DFT results

At the r2SCAN level, buetschliite (K<sub>2</sub>Ca(CO<sub>3</sub>)<sub>2</sub>) shows a vibrational entropy (50 K) of 20 J/(mol K), a vibrational entropy (100 K) of 73 J/(mol K), a vibrational entropy (200 K) of 166 J/(mol K), a vibrational entropy (298 K) of 235 J/(mol K), a vibrational entropy (600 K) of 383 J/(mol K) and a vibrational entropy (1000 K) of 508 J/(mol K).
At the r2SCAN level, pyrochlore In<sub>2</sub>Ge<sub>2</sub>O<sub>7</sub> shows a vibrational entropy (50 K) of 14 J/(mol K), a vibrational entropy (100 K) of 51 J/(mol K), a vibrational entropy (200 K) of 132 J/(mol K), a vibrational entropy (298 K) of 204 J/(mol K), a vibrational entropy (600 K) of 364 J/(mol K) and a vibrational entropy (1000 K) of 497 J/(mol K).
According to r2SCAN+U, F6Na2U (#147) has a vibrational entropy (50 K) of 19.8 J/(mol K), a vibrational entropy (100 K) of 69.3 J/(mol K), a vibrational entropy (200 K) of 169.2 J/(mol K), a vibrational entropy (298 K) of 243.9 J/(mol K), a vibrational entropy (600 K) of 391.5 J/(mol K) and a vibrational entropy (1000 K) of 503.1 J/(mol K).
According to r2SCAN, Sr<sub>2</sub>SiO<sub>4</sub> (Fddd) has a vibrational entropy (50 K) of 12.6 J/(mol K), a vibrational entropy (100 K) of 42.0 J/(mol K), a vibrational entropy (200 K) of 100.8 J/(mol K), a vibrational entropy (298 K) of 148.4 J/(mol K), a vibrational entropy (600 K) of 250.6 J/(mol K) and a vibrational entropy (1000 K) of 334.6 J/(mol K). As measured, Sr2SiO4 (P21/c) has a standard entropy of 153.1 J/(mol K) (298.15 K, evaluated compilation).
According to r2SCAN+rVV10, C<sub>18</sub>H<sub>20</sub>CuN<sub>4</sub>O<sub>6</sub> (P-1) has a vibrational entropy (50 K) of 64 J/(mol K), a vibrational entropy (100 K) of 162 J/(mol K), a vibrational entropy (200 K) of 338 J/(mol K), a vibrational entropy (298 K) of 495 J/(mol K), a vibrational entropy (600 K) of 911 J/(mol K) and a vibrational entropy (1000 K) of 1348 J/(mol K).
At the r2SCAN level, ramsdellite TiO<sub>2</sub> (Pnma) shows a vibrational entropy (50 K) of 2.1 J/(mol K), a vibrational entropy (100 K) of 9.3 J/(mol K), a vibrational entropy (200 K) of 29.7 J/(mol K), a vibrational entropy (298 K) of 49.2 J/(mol K), a vibrational entropy (600 K) of 93.0 J/(mol K) and a vibrational entropy (1000 K) of 129.0 J/(mol K). Experimentally, TiO2 (phase not stated) has a standard entropy of 50.6 J/(mol K) (298 K).
According to r2SCAN, CuCo<sub>4</sub>InSe<sub>8</sub> (F-43m) has a vibrational entropy (50 K) of 34 J/(mol K), a vibrational entropy (100 K) of 127 J/(mol K), a vibrational entropy (200 K) of 304 J/(mol K), a vibrational entropy (298 K) of 427 J/(mol K), a vibrational entropy (600 K) of 662 J/(mol K) and a vibrational entropy (1000 K) of 837 J/(mol K).
According to r2SCAN, YRh<sub>3</sub>Si<sub>2</sub> (Imma) has a vibrational entropy (50 K) of 15.0 J/(mol K), a vibrational entropy (100 K) of 52.8 J/(mol K), a vibrational entropy (200 K) of 122.4 J/(mol K), a vibrational entropy (298 K) of 173.4 J/(mol K), a vibrational entropy (600 K) of 271.8 J/(mol K) and a vibrational entropy (1000 K) of 346.8 J/(mol K).
According to r2SCAN+rVV10, Na<sub>6</sub>CaI<sub>8</sub> (Fm-3m) has a vibrational entropy (50 K) of 147 J/(mol K), a vibrational entropy (100 K) of 332 J/(mol K), a vibrational entropy (200 K) of 566 J/(mol K), a vibrational entropy (298 K) of 710 J/(mol K), a vibrational entropy (600 K) of 969 J/(mol K) and a vibrational entropy (1000 K) of 1160 J/(mol K).
At the r2SCAN+U level, Al<sub>2</sub>CrO<sub>5</sub> (C2/c) shows a vibrational entropy (50 K) of 1.6 J/(mol K), a vibrational entropy (100 K) of 11.2 J/(mol K), a vibrational entropy (200 K) of 50.4 J/(mol K), a vibrational entropy (298 K) of 94.4 J/(mol K), a vibrational entropy (600 K) of 204.8 J/(mol K) and a vibrational entropy (1000 K) of 300.0 J/(mol K).
According to r2SCAN+U, Mn<sub>4</sub>Ta<sub>2</sub>O<sub>9</sub> (P-3c1) has a vibrational entropy (50 K) of 21 J/(mol K), a vibrational entropy (100 K) of 80 J/(mol K), a vibrational entropy (200 K) of 207 J/(mol K), a vibrational entropy (298 K) of 315 J/(mol K), a vibrational entropy (600 K) of 544 J/(mol K) and a vibrational entropy (1000 K) of 728 J/(mol K).
At the r2SCAN level, SrMn<sub>2</sub>As<sub>2</sub> (I4/mmm) shows a vibrational entropy (50 K) of 23.5 J/(mol K), a vibrational entropy (100 K) of 68.5 J/(mol K), a vibrational entropy (200 K) of 138.5 J/(mol K), a vibrational entropy (298 K) of 185.0 J/(mol K), a vibrational entropy (600 K) of 270.0 J/(mol K) and a vibrational entropy (1000 K) of 333.0 J/(mol K).